DFT results

Q: What does r²SCAN+rVV10 give for Ca$_2$GaBiSb [Pmmn]?
A: The E above hull is 99 meV/atom, the atomization energy per atom is 3.32 eV/atom, the total density of states (TDOS) at E$_F$ is 0.28 per eV per atom, the unrenormalized Sommerfeld coefficient γ$_0$ is 3.35 mJ/(mol K²), the calculated density is 5.61 g cm⁻³ and the energy of formation including the spin-orbit interaction is -0.748 eV/atom.

Task: estimate the r²SCAN+rVV10 result for amorphous hafnium silicon zirconium oxynitride (Hf$_{0.77}$Si$_{0.15}$Zr$_{0.08}$O$_{1.405}$N$_{0.396}$) (remark: a learned potential made the glass).
Answer: vibrational entropy at 300 K 2.35 k_B per atom and zero-point vibrational energy 73.3 meV/atom

Q: What does r²SCAN+U give for FeCO$_3$ [C2/c]?
A: The vibrational entropy at 50 K is 3.5 J/(mol K), the vibrational entropy at 100 K is 18.0 J/(mol K), the vibrational entropy at 200 K is 51.5 J/(mol K), the vibrational entropy at 298 K is 79.5 J/(mol K), the vibrational entropy at 600 K is 143.5 J/(mol K) and the vibrational entropy at 1000 K is 199.5 J/(mol K).
Measurements on FeCO3 (siderite, R-3c) find a standard entropy of 93 J/(mol K) (298 K).

Task: estimate the r²SCAN result for La$_2$FeAuC [P4/mmm].
Answer: E above hull 55 meV/atom, atomization energy per atom 5.14 eV/atom, total density of states (TDOS) at E$_F$ 0.56 per eV per atom, unrenormalized Sommerfeld coefficient γ$_0$ 6.55 mJ/(mol K²), calculated density 8.31 g cm⁻³ and energy of formation including the spin-orbit interaction -0.432 eV/atom

Q: What does r²SCAN+rVV10 give for PdCrTe$_6$ [P$\bar{1}$]?
A: The E above hull is 108 meV/atom, the atomization energy per atom is 3.07 eV/atom, the total density of states (TDOS) at E$_F$ is 0.39 per eV per atom, the unrenormalized Sommerfeld coefficient γ$_0$ is 7.36 mJ/(mol K²), the calculated density is 7.11 g cm⁻³ and the energy of formation including the spin-orbit interaction is -0.167 eV/atom.

Task: estimate the r²SCAN+rVV10 result for Zn$_2$AuGaTe$_4$ [I$\bar{4}$2m].
Answer: vibrational entropy at 50 K 68.0 J/(mol K), vibrational entropy at 100 K 152.8 J/(mol K), vibrational entropy at 200 K 271.2 J/(mol K), vibrational entropy at 298 K 346.4 J/(mol K), vibrational entropy at 600 K 483.2 J/(mol K) and vibrational entropy at 1000 K 584.8 J/(mol K)

Task: estimate the r²SCAN result for Sc$_5$Co$_2$RhIn$_2$ [P4/mbm].
Answer: E above hull 136 meV/atom, atomization energy per atom 4.43 eV/atom, total density of states (TDOS) at E$_F$ 0.45 per eV per atom, unrenormalized Sommerfeld coefficient γ$_0$ 10.7 mJ/(mol K²) and calculated density 5.96 g cm⁻³

Task: estimate the r²SCAN result for Sc$_4$Rh$_5$Cu [P4/mmm].
Answer: E above hull 26 meV/atom, atomization energy per atom 5.58 eV/atom, total density of states (TDOS) at E$_F$ 0.39 per eV per atom, unrenormalized Sommerfeld coefficient γ$_0$ 9.3 mJ/(mol K²) and calculated density 8.01 g cm⁻³

Q: What does r²SCAN give for Sc$_2$Rh$_3$In$_2$ [R$\bar{3}$m]?
A: The E above hull is 67 meV/atom, the atomization energy per atom is 4.98 eV/atom, the total density of states (TDOS) at E$_F$ is 0.47 per eV per atom, the unrenormalized Sommerfeld coefficient γ$_0$ is 7.70 mJ/(mol K²) and the calculated density is 8.17 g cm⁻³.

Task: estimate the r²SCAN, quasi-harmonic to first order, at constant pressure, with the electrons' part, if any result for CaMg15O16 [Cmmm].
Answer: r2SCAN-calculated heat capacity Cp at 300 K 611 J/(mol K)

Q: What does r²SCAN, quasi-harmonic to first order, at constant pressure, with the electrons' part, if any give for SrCa$_3$Sn$_4$O$_{12}$ [Pm]?
A: The r2SCAN-calculated heat capacity Cp at 300 K is 402 J/(mol K).

Q: What does PBEsol+DMFT give for TaAlRu$_4$ [F$\bar{4}$3m]?
A: The Sommerfeld parameter γ is 21.288 mJ/(mol K²).

Task: estimate the r²SCAN with the coupling to phonons result for Ti3Cu2 [P4/nmm] (spin-orbit: if heavy).
Answer: electronic heat capacity coefficient calculated with r2SCAN, after any correction for spin-orbit interaction 8.39 mJ/(mol K²)
Experiment gives Cu0.4Ti0.6 (alloy, amorphous) a Sommerfeld coefficient of 4.79 mJ/(mol K²) (melt-spun ribbon, pulse calorimetry).

Task: estimate the r²SCAN+U result for Mn$_2$Rh$_2$O$_7$ [Fd$\bar{3}$m].
Answer: E above hull 152 meV/atom, total density of states (TDOS) at E$_F$ 0.46 per eV per atom, unrenormalized Sommerfeld coefficient γ$_0$ 11.9 mJ/(mol K²) and calculated density 6.12 g cm⁻³

Q: What does r²SCAN+rVV10 give for SnS [P6$_3$mc]?
A: The E above hull is 108 meV/atom, the atomization energy per atom is 3.69 eV/atom, the total density of states (TDOS) at E$_F$ is 0.02 per eV per atom, the unrenormalized Sommerfeld coefficient γ$_0$ is 0.12 mJ/(mol K²), the calculated density is 4.61 g cm⁻³ and the energy of formation including the spin-orbit interaction is -0.405 eV/atom.
Experimentally, SnS (Pnma) has a cohesive energy of 682 kJ/mol (heats of formation) and a formation enthalpy of -100 kJ/mol. Experimentally, SnS (orthorhombic, Pnma) has a density of 5.22 g/cm³ (298 K).

Q: What does PBEsol+DMFT give for Ta2MoCN2 [Pm, monoclinic]?
A: The Sommerfeld parameter γ is 2.244 mJ/(mol K²).